First-principles data

| compound | symmetry | system | theory | calculated band gap [eV] | lab value |
|---|---|---|---|---|---|
| CaCdSi₂P₄ | I4̄ | - | r²SCAN | 1.2 | - |
| RbTaF₆ | Fm3̄m | - | HSE06 | 8.8 | - |
| alpha-NiS | - | - | HSE06 | 2.1 | band gap 0.15 eV (hexagonal NiAs-type, low-temperature phase, single crystal, optical reflectivity) |
| Na2CuSiO4 | Pc | - | r²SCAN | 0.6 | - |
| CaCu₅ | P6/mmm | - | PW91 | 0.0 | - |
| RbMnF₄ | P2 | - | PBE | 1.5 | - |
| K₂PdBr₂F₂ | Cmmm | - | evGW0 | 3.7 | - |
| Sr₃BN₃ | P4/mmm | - | r2SCAN+rVV10 | 0.8 | - |
| UTeO₆ | Cmcm | - | HSE06+D3 | 3.4 | - |
| AlSb | F4̄3m | +3% (110) biaxial strain | PBE+D3 | 0.8 | unstrained AlSb (zincblende, F-43m): band gap 1.58 eV (300 K) |
| CaF | P4/nmm | - | vdW-DF3-opt2 | 0.0 | - |
| D03 LaMg₃ | - | - | LDA | 0.0 | band gap 0 eV (a metal, no gap) |